First-principles data

| Compound | Space group | Case | Functional | Remark | Result | expt. |
|---|---|---|---|---|---|---|
| MAX-phase V2GeC | - | neutral vanadium monovacancy, at the V-rich extreme | r2SCAN | - | defect formation energy 2.89 eV | - |
| Ca2GaBiAs | P21/m | - | r2SCAN+rVV10 | - | second-order elastic constant C44 5.4 GPa; second-order elastic constant C55 10.2 GPa; second-order elastic constant C66 15.8 GPa; second-order elastic constant C15 2.7 GPa; second-order elastic constant C25 3.7 GPa; second-order elastic constant C35 -0.6 GPa | - |
| Li2AgBiBr6 | R3 | - | PBEsol | - | lowest ω_opt(Γ) (< 0 if imaginary) 40.01 cm^-1; average ε∞ 5.115; long-wavelength refractive index n∞ averaged over polarisation directions 2.262; ne − no 0.006 | - |
| NaPbLaCl6 | P-31c | - | r2SCAN+rVV10 | - | E_hull 94 meV/atom; atomisation energy per atom 3.97 eV/atom; mass density 3.61 g/cm3; spin-orbit-corrected formation energy per atom -2.118 eV/atom | - |
| MgZnTe2 | Pna21 | (010) surface, 8.9 Å film | vdW-DF3-opt2 | - | E_vac − E_VBM 5.76 eV | - |
| Na2O2 | P-62m | - | r2SCAN | signs depend on the cell's orientation | ionic Pockels tensor component r11^ion 0.29 pm/V | - |
| Sc5Ge3S | P63/mcm | - | r2SCAN | - | worst-axis ρ0λ 39.6 ×10⁻¹⁶ Ω m² | - |
| La2MgRh4As3 | P-4m2 | - | r2SCAN | - | ħω_p (intraband, unscreened) 2.88 eV; lowest principal unscreened plasma frequency 2.48 eV; energy of the lowest plasmon mode 14.58 eV; absorptance averaged over the solar spectrum in the opaque limit 49 %; VLT (10 nm film) 27 %; energy width ΔE of the hyperbolic window 0.00 eV | - |
| Nd2MoC2 | P42/mnm | - | r2SCAN | 4f levels left out | calculated band-gap energy 0.00 eV | - |
| BaCuPo2O7 | Ama2 | - | r2SCAN | - | n-type DOS effective mass 3.4 mₑ; effective density of states at the conduction band edge at 300 K 1.6e+20 cm⁻³; ΔE to next CB (same spin) 0.47 eV; effective mass of a hole (m*h) 1.6 mₑ; effective hole mass for density of states calculations 4.5 mₑ; NV (300 K) 2.4e+20 cm⁻³ | - |
| Mo4Cr5 | I4/mmm | neutral Cr monovacancy (14-fold site), supercell size: 27 atoms | r2SCAN | - | average outward relaxation of the first-neighbor shell around the defect 0.006 Å; maximum host-atom displacement 0.089 Å | - |
| BaSb2O6 (10-11) grown on SnTe (110) | - | - | r2SCAN+rVV10 | - | ideal work of separation 0.48 J/m^2; smallest cross-interface atomic separation 2.11 Å; potential step due to the interface dipole 0.13 eV | - |
| AlP (110) on top of CaCl2 (110), coincidence cell 2 | - | - | r2SCAN+rVV10 with HSE06 band edges | - | band offset VBM(AlP) − VBM(CaCl2) 2.81 eV; band offset CBM(AlP) − CBM(CaCl2) -1.97 eV | - |
| Sc3Ni2Ir | P-3m1 | - | r2SCAN | - | formation enthalpy -0.70 eV/atom | - |
| orthorhombic SiAs2 | Pbam | H interstitial defect, under the most favorable growth conditions for the defect | r2SCAN+rVV10 with HSE06 band edges | - | formation energy ΔEf with the Fermi level at the center of the bandgap 1.68 eV | - |
| CsRhPbH6 | P3m1 | - | r2SCAN | - | mh (∥ ab) 2.7 mₑ; c-axis hole effective mass 3.0 mₑ | - |
| alpha-quartz GeO2 | P3121 | complex of a Hf atom occupying a Ge lattice site and a N atom occupying an O lattice site | HSE06 | - | transition level ε(+/0) measured from the VBM 2.17 eV; transition level ε(+/0) measured down from the CBM 3.30 eV; transition level ε(0/−) measured from the VBM 3.61 eV; transition level ε(0/−) measured down from the CBM 1.85 eV | - |
| MgTiSiO5 | Cc | - | r2SCAN | - | Raman shift of the strongest line 101 cm^-1; area % of the strongest Raman peak 53; scattering efficiency of the strongest Raman line 1800 ×10⁻⁹ per cm per sr; Raman efficiency summed over all modes 3300 ×10⁻⁹ per cm per sr; average high-frequency dielectric constant ε∞ 3.90 | - |
| 6R-TaS2 | R3m | - | r2SCAN+rVV10 | metallic, and in good metals electrons carry most of the heat | ratio of bulk modulus to shear modulus 1.44; longitudinal sound velocity 3.79 km/s; transverse sound velocity 2.28 km/s; Debye sound velocity vD 2.52 km/s; Debye temperature 279 K; glass limit of κ_lat 0.64 W/(m·K) | TaS2 (2H, CDW state, P63/mmc): Debye temperature = 249 K (single crystal, calorimetric, low-temperature specific heat) |
| Sn2Ge3Se4Te | Cm | (010) surface plane, 4.1-Å-thick slab | HISS+SOC | - | E_vac − E_VBM 5.36 eV | - |
| ordered Hf0.75Zr0.25S2 | R-3m | Cl atom occupying a S lattice site, 6c site at fractional coordinates (0, 0, 0.25), growth optimized for forming this defect | r2SCAN+rVV10 with HSE06 band edges | - | energy of formation for net charge +1 with the electron chemical potential at the VBM -1.23 eV; energy of formation for net charge 0 with the electron chemical potential at the VBM 0.45 eV | - |
| chalcopyrite GaAlAs2 | I-42d | - | r2SCAN | - | thermal expansion contribution to the band gap temperature coefficient at 300 K -0.13 meV/K; implicit (lattice dilation) part of the zero-point bandgap correction -28 meV; thermal expansion (TE) correction to the static-lattice bandgap at 300 K -46 meV | - |
| Sn3VO5 | Pmmn | - | r2SCAN+U+rVV10 | - | formation enthalpy -1.58 eV/atom | - |
| ordered CdSe0.2S0.8 | R3m | - | HSE06+SOC | - | intrinsic carrier concentration at 900 K 1e+15 cm⁻³ | - |